DFT results

| compound | space group | case | theory | remark | result | observed |
|---|---|---|---|---|---|---|
| triclinic C10H8N2S | P-1 | pressurized to 1.5 GPa | r²SCAN+D3(BJ) | - | frequency of the lowest Γ-point optical mode (negative values denote imaginary frequencies) 69.34 1/cm | - |
| monoclinic CuSeF | C2/m | - | r²SCAN+rVV10 | - | maximum sphere-projected spin moment 0.21 μ_B | - |
| monoclinic Sc2PdGe | P21/m | - | r²SCAN | - | imaginary part of the interband dielectric function at 0.5 eV 32; imaginary part of the interband dielectric function at 0.75 eV 36; imaginary part of the interband dielectric function at 1 eV 42; imaginary part of the interband dielectric function at 1.25 eV 33; imaginary part of the interband dielectric function at 1.5 eV 27; imaginary part of the interband dielectric function at 2 eV 19 | - |
| Si3C2 | Cm | -0.8% biaxial strain in the (001) plane | MEAM (force field) | doubtful: it relaxed to a cell whose proportions differ from the given one's by over 8% | V/N 11.6 A^3/atom | - |
| BeSiP2 | I-42d | - | r²SCAN | - | √⟨u²⟩ per Cartesian component for Be at 298 K 0.085 Å; √⟨u²⟩ per Cartesian component for Si at 298 K 0.071 Å; √⟨u²⟩ per Cartesian component for P at 298 K 0.071 Å | - |
| tetragonal ZnF2 (110) on a cubic ZnTe (110) substrate | - | - | r²SCAN+rVV10 with HSE06 band edges | - | valence band offset of ZnF2 with respect to ZnTe -4.72 eV; conduction band offset of ZnF2 with respect to ZnTe -0.60 eV | - |
| monoclinic BaAg2PdF6 | C2/m | Ba_Ag, growth conditions giving the lowest defect formation energy | r²SCAN with HSE06 band edges | further charges may be stable | ΔEf(q = +1) with the Fermi energy at the VBM 0.39 eV; ΔEf(q = 0) with the Fermi energy at the VBM 2.08 eV | - |
| MgCd3Te4 | P-4m2 | on the lattice of MgZn3Te4 | HSEsol | - | calculated minimum direct band gap 2.288 eV | - |
| Nb2Se | C2/m | - | r²SCAN | - | average imaginary part of the interband relative permittivity (800–2500 nm) 44 | - |
| MgRhPtIn | F-43m | - | r²SCAN | - | bare plasma frequency ωpl 5.47 eV; r.m.s. Fermi speed 5.10 ×10⁵ m/s; figure of merit ρ0λ 11.3 ×10⁻¹⁶ Ω m² | - |
| Tc2P3 | C2/m | electrons | r²SCAN + spin-orbit coupling | The undoped crystal's own electrons and holes change the coefficient by 10 μV/K or more up to 10²¹ per cm³ at 300 K, up to 10²¹ at 600 K and up to 10²¹ at 900 K, and the second set's often at heavier doping and lower temperature too. Those values, of which some even have their sign reversed, hang on the overlap, and on giving electrons and holes the same relaxation time. r2SCAN can close a real gap. HSE06 gives these bands no gap | thermopower at 900 K for a doping level of 1e+18 cm⁻³ 6 μV K⁻¹; thermopower at 900 K for a doping level of 1e+19 cm⁻³ 6 μV K⁻¹; thermopower at 900 K for a doping level of 1e+20 cm⁻³ 6 μV K⁻¹; thermopower at 900 K for a doping level of 1e+21 cm⁻³ 4 μV K⁻¹ | - |
| orthorhombic TaNb3Ga2 | Cmmm | - | r²SCAN | - | formation energy per atom -0.28 eV atom⁻¹ | - |
| C9H11AlO2Se | P-1 | - | r²SCAN+rVV10 | - | hole effective mass along the b axis 2.7 m_0; effective mass of holes at 8° to the bc-plane normal 3.6 m_0; hole effective mass at 4° from the normal to the ab plane 12 m_0 | - |
| tetragonal Sr4P2O (101) with a hexagonal LaSeF (0001) overlayer | - | - | r²SCAN+rVV10 | - | separation work 1.12 J/m²; smallest cross-interface atomic separation 2.09 Å; interface dipole potential step ΔV 0.24 eV | - |
| rhombohedral CdHg4S3Te2 | R3m | fixed MgHg4S3Te2 cell | GGA-PBEsol | - | calculated band gap 0.00 eV | - |
| Li5NBr2 | Immm | - | GGA-PBEsol | - | frequency of the lowest Γ-point optical mode (negative values denote imaginary frequencies) 80.56 1/cm; orientationally averaged electronic relative permittivity εr,∞ 3.838; long-wavelength index of refraction (isotropic average) 1.959 | - |
| Ca2Au6Si3 | P-62m | - | r²SCAN | - | N(EF) 0.44 per eV per atom | - |
| orthorhombic Zn2SiO4 | Pnma | - | r²SCAN | - | V/N 10.5 A^3/atom | Zn2SiO4 (R-3): volume = 12.46 Å³/atom (diffraction) |
| CaFe2O4-type SrY2O4 (101) on a monoclinic Zn3Mo2O9 (001) substrate | - | - | r²SCAN+rVV10 with HSE06 band edges | - | valence band offset of SrY2O4 with respect to Zn3Mo2O9 -0.15 eV; conduction band offset of SrY2O4 with respect to Zn3Mo2O9 0.75 eV | - |
| rhombohedral GeV2O7 | R-3c | - | r²SCAN | - | V/N 15.3 A^3/atom | - |
| orthorhombic TaNiSe5 | Cmcm | - | r²SCAN+rVV10 | - | absolute value of the nuclear quadrupole coupling constant of tantalum 347 MHz; highest zero-field quadrupole resonance frequency of the Ta nuclei 73.3 MHz | - |
| rhombohedral Bi2TeS2 | R3m | holes | HSE06 + spin-orbit coupling | - | thermopower at 600 K for a doping level of 1e+19 cm⁻³ 370 μV K⁻¹; thermopower at 600 K for a doping level of 1e+20 cm⁻³ 227 μV K⁻¹; thermopower at 600 K for a doping level of 1e+21 cm⁻³ 98 μV K⁻¹ | - |
| orthorhombic Ga5PAs3Sb (010) surface | Imm2 | d_slab = 6.1 Å | r²SCAN+D3(BJ) | - | VBM depth below vacuum 4.92 eV | - |
| elpasolite Cs2LiYCl6 | Fm-3m | - | r²SCAN+rVV10 | - | averaged Cs self-IFC 26 N/m; averaged Li self-IFC 20 N/m; averaged Y self-IFC 176 N/m; averaged Cl self-IFC 55 N/m | - |